- RuAu7 [I4/mmm]: PBEsol+DMFT electronic specific heat coefficient 21.800 mJ/(mol K²)
- NbAgCu4 [F-43m]: PBEsol+DMFT electronic specific heat coefficient 6.072 mJ/(mol K²)
- CaLaPdGa [F-43m]: PBEsol+DMFT electronic specific heat coefficient 7.492 mJ/(mol K²)
- Ni7Al [I4/mmm]: PBEsol+DMFT electronic specific heat coefficient 81.52 mJ/(mol K²)
- Tb2Fe2CSi2 [C2/m]: PBEsol+DMFT electronic specific heat coefficient 9.023 mJ/(mol K²)
- B11 TiAu [P4/nmm]: PBEsol+DMFT electronic specific heat coefficient 2.922 mJ/(mol K²)
- Ni4AgS8 [F-43m]: PBEsol+DMFT electronic specific heat coefficient 18.50 mJ/(mol K²)
- RhAl3 [Pm-3n]: PBEsol+DMFT electronic specific heat coefficient 1.608 mJ/(mol K²)
- MoIr2CuAl4 [P4mm]: PBEsol+DMFT electronic specific heat coefficient 13.328 mJ/(mol K²)
- RuRh [P-3m1], (0001) surface, 17.1 Å film: PBEsol+DMFT electronic specific heat coefficient 5.942 mJ/(mol K²)
- Y2RuSi [Amm2]: PBEsol+DMFT electronic specific heat coefficient 5.900 mJ/(mol K²)
- cubic SrVO3, shear strain of +2.25% between the [110] and [001] directions: PBEsol+DMFT electronic specific heat coefficient 7.850 mJ/(mol K²); vs measured: SrVO3 (Pm-3m): Sommerfeld coefficient = 8.2 mJ/(mol K²) (from about 0.5 to 20 K, by heat-pulse calorimetry, on a polycrystal)
- LaRuFeSi2 [I-4m2]: PBEsol+DMFT electronic specific heat coefficient 8.385 mJ/(mol K²)
- TiPdGe [P-6m2]: PBEsol+DMFT electronic specific heat coefficient 4.779 mJ/(mol K²)
- TiNi6Ga [P4/mmm], on the lattice of CoNi6Ga: PBEsol+DMFT electronic specific heat coefficient 18.936 mJ/(mol K²)
- ZrMoS4 [Pm], (001) in-plane biaxial strain of -1.5%: PBEsol+DMFT electronic specific heat coefficient 10.272 mJ/(mol K²)